Computed values

When orthorhombic LaMgNiCd (Cmc2_1, orthorhombic) is calculated with r²SCAN, the electrons per atom (filled shells, La 5d) is 2.8, the band centre from the Fermi level (filled shells, La 5d) is -1.88 eV, the electrons per atom (filled shells, La 4f) is 0.2, the band centre from the Fermi level (filled shells, La 4f) is -1.24 eV, the electrons per atom (filled shells, Ni 3d) is 9.0 and the band centre from the Fermi level (filled shells, Ni 3d) is -1.64 eV. When the (0 0 1) surface of triclinic Sr4PtZr3O12 (P-1, triclinic) (Sr2O2-terminated, with 2 O beneath, from the bulk band edges) is calculated with HSE06, the surface electron affinity is 0.9 eV. When the Lu_i defect in tetragonal lutetium tantalate (LuTaO4) (I4_1/a, tetragonal) is calculated with HSE06, the transition level above valence band (+3/+2) is 4.36 eV, the transition level below conduction band (+3/+2) is 1.65 eV, the transition level above valence band (+2/+1) is 4.48 eV and the transition level below conduction band (+2/+1) is 1.52 eV. We ran HISS on monoclinic KMgCuS2 (P2/c, monoclinic) (remark: without LO-TO splitting) and found that its highest zone-center phonon is 417 cm⁻¹. We ran r²SCAN on tetragonal diniobium nitride (Nb2N) (P4_2/mnm, tetragonal) and found that its volume is 14 Å³ per atom. When Na3Gd(CO3)3 (Ama2) is calculated with r²SCAN, the energy above hull is 0.0 meV/atom, the cohesive energy is 5.62 eV/atom and the density is 3.51 g/cm³. We ran r2SCAN+rVV10 on W7MoSe16 (P-6m2) and found that its energy above hull is 0.0 meV/atom, its cohesive energy is 5.13 eV/atom, its density is 8.86 g/cm³ and its formation energy with spin-orbit coupling is -0.611 eV/atom. When molybdenite (molybdenum disulfide) (P6_3/mmc, hexagonal) (at a temperature of 300 K) is calculated with r2SCAN+rVV10, the lattice thermal conductivity (a) is 100 W/(m K), the lattice thermal conductivity (b) is 100 W/(m K) and the lattice thermal conductivity (c) is 4.4 W/(m K). When it is measured, the thermal conductivity is 52 W/(m K) (in the basal plane, 298 K, few-layer, laser-power-dependent Raman) and the thermal conductivity is 4.75 W/(m K) (along c, 295 K, time-domain thermoreflectance). We ran r²SCAN on tetragonal Ag2BeSnS4 (I-42m, tetragonal) and found that its field gradient Vzz (Sn) is 5.68 ×10²¹ V/m², its field gradient's asymmetry (Sn) is 0.00, its field gradient Vzz (S) is 12.9 ×10²¹ V/m², its field gradient's asymmetry (S) is 0.67, its quadrupole coupling size (S) is 21.6 MHz and its highest NQR line (S) is 11.6 MHz. We ran r²SCAN on rhombohedral Ba2CaC6O6N6 (R-3, rhombohedral) and found that its isochoric specific heat at 298 K is 0.510 J/(g K). We ran HSE06 on spinel cadmium chromium selenide (Fd-3m, cubic) and found that its bulk modulus is 73 GPa. Experiment gives it a bulk modulus of 81 GPa (powder, 300 K, synchrotron XRD in helium). When orthorhombic Ti5VIr6 (Immm, orthorhombic) is calculated with r²SCAN, the shear modulus is 109 GPa, the Young's modulus is 284 GPa, the Poisson ratio is 0.31, the density is 13.6 g/cm³, the hydrostatic bulk modulus is 245 GPa and the universal anisotropy index is 0.33. We ran r²SCAN on ScCoC (C2/m) and found that its interband ε2 (3 eV) is 11 and its interband ε2 (5 eV) is 9.0. When orthorhombic CaN6 (Fddd, orthorhombic) is calculated with SCAN (remark: doubtful), the hole mass (harmonic mean over directions) is 4.140 m_e. When hydrogen interstitial migration in bulk 2H-tungsten diselenide (singly positive) is calculated with HSE06, the migration barrier (within the (0 0 1) plane) is 1.05 eV. When the Al_P defect in triclinic K3AlP2 (P-1, triclinic) (Wyck. 2i, x/a = 0.5, y/b = 0.83, z/c = 0.32) is calculated with r2SCAN+rVV10 with HSE06 band edges, the transition level above valence band (+1/0) is 0.09 eV, the transition level below conduction band (+1/0) is 1.32 eV, the transition level above valence band (0/-1) is 0.81 eV and the transition level below conduction band (0/-1) is 0.60 eV. We ran r2SCAN+rVV10 on Cs2TlAsCl6 (P21/c) and found that its energy above hull is 33 meV/atom, its cohesive energy is 3.05 eV/atom, its density is 3.92 g/cm³ and its formation energy with spin-orbit coupling is -1.552 eV/atom. When valence-band holes in tetragonal Ba4Sn3O10 (I4/mmm, tetragonal) is calculated with r2SCAN + spin-orbit coupling, the Seebeck coefficient at 600 K (doping 1e+18 per cm³) is 827 μV/K, the Seebeck coefficient at 600 K (doping 1e+19 per cm³) is 629 μV/K, the Seebeck coefficient at 600 K (doping 1e+20 per cm³) is 430 μV/K and the Seebeck coefficient at 600 K (doping 1e+21 per cm³) is 231 μV/K. When orthorhombic Fe3NiIr2 (Cmmm, orthorhombic) is calculated with r²SCAN, the elastic constant (C44) is 164 GPa, the elastic constant (C55) is 163 GPa and the elastic constant (C66) is 155 GPa. When tetragonal CaPtAu2 (P4/mmm, tetragonal) is calculated with r²SCAN, the volume is 18 Å³ per atom. When hexagonal LaCu4Al6 (P-6m2, hexagonal) is calculated with r²SCAN, the absorption of a small sphere in water (400 to 700 nm) is 11 μm²/μm³ and the absorption of a small sphere in water (700 to 1350 nm) is 3.3 μm²/μm³. We ran r²SCAN on orthorhombic RbLiBaF4 (Cmcm, orthorhombic) and found that its computed band gap is 7.5 eV. We ran r²SCAN on BaPt5Ga2 (Immm) and found that its mean Bader charge (Ba) is 1.33 e, its mean Bader charge (Pt) is -0.57 e and its mean Bader charge (Ga) is 0.76 e. We ran GGA-PBEsol on monoclinic SrLaO4 (C2/m, monoclinic) (ordered, space group C2/m, 54% unlike pairs) and found that its density of states within about 0.4 eV of the Fermi level is 0.863 states/eV per atom and its energy relative to the Cm order is -11.05 meV/atom.